Calculated properties

zinc-blende BeS [F-43m] was studied in vdW-DF-cx, where its volume per atom equals 14.4 Å³ per atom. Fr2Te [Fm-3m] was studied in r2SCAN+rVV10, where its volume per atom equals 60.8 Å³ per atom. Within r2SCAN, tetragonal Rh5ZnGa4 [P4/mmm] is found to have a volume per atom of 13.5 Å³ per atom. Within r2SCAN, hexagonal Mn6Ga5 [P6_3/mmc] is found to have a volume per atom of 14.8 Å³ per atom. Within r2SCAN, Ba2Zn5Si3 [P4mm] is found to have a volume per atom of 20.7 Å³ per atom. cubic Cd6Ga2N [Fm-3m] was studied in PET-OMAD-S (machine-learned potential), where its volume per atom equals 19.2 Å³ per atom. monoclinic CrSO4 [C2/c] was studied in mBEEF, where its volume per atom equals 14.1 Å³ per atom. hexagonal HfNi6Ge6 [P6/mmm] (-0.75% biaxial strain in the (0001) plane) was studied in r2SCAN, where its volume per atom equals 13.1 Å³ per atom. Within r2SCAN+rVV10, Pd2Te3 [R-3m] is found to have a volume per atom of 23.6 Å³ per atom. Rb2NaCaF6 [Fm-3m] (at 6 GPa) was studied in PBEsol, where its volume per atom equals 15.3 Å³ per atom. Within AM05, YTl2InCl6 [R3] is found to have a volume per atom of 34.0 Å³ per atom. Within r2SCAN+rVV10, tetragonal Mg5CBi2 [P4/mmm] is found to have a volume per atom of 23.0 Å³ per atom. Within r2SCAN, tetragonal Sr2Fe3As2O2 [I4/mmm] is found to have a volume per atom of 16.9 Å³ per atom. Within r2SCAN+rVV10, UC10O2N2H10Cl4 [P-1] is found to have a volume per atom of 12.6 Å³ per atom. Experimentally, it has a volume of 13.16 Å³/atom (298 K, diffraction). GaAlF4 [C2/m] was studied in r2SCAN+rVV10, where its volume per atom equals 13.0 Å³ per atom. Within LDA, rhombohedral Al4PAs2Sb [R3m] (at 3 GPa) is found to have a volume per atom of 22.6 Å³ per atom. tetragonal TaGeSb [P4/nmm] was studied in r2SCAN, where its volume per atom equals 19.1 Å³ per atom. triclinic Y16Mo15SbO48 [P-1] was studied in r2SCAN+U, where its volume per atom equals 12.5 Å³ per atom. orthorhombic YCu10Zn2 [Fmmm] was studied in r2SCAN, where its volume per atom equals 13.2 Å³ per atom. trigonal Au2Ga3 [P-3m1] was studied in r2SCAN, where its volume per atom equals 19.0 Å³ per atom. hexagonal BaAuGe [P-6m2] was studied in LDA, where its volume per atom equals 26.5 Å³ per atom. MnPt [Pmma] was studied in r2SCAN-L (remark: not the ground state), where its volume per atom equals 15.3 Å³ per atom. As measured, MnPt (P4/mmm) has a volume of 14.66 Å³/atom (diffraction). Within r2SCAN, cubic FeN [F-43m] is found to have a volume per atom of 10.9 Å³ per atom. Experimentally, it has a volume of 9.99 Å³/atom (diffraction). Within r2SCAN, Al4P2AsSb [I-42m] is found to have a volume per atom of 23.1 Å³ per atom.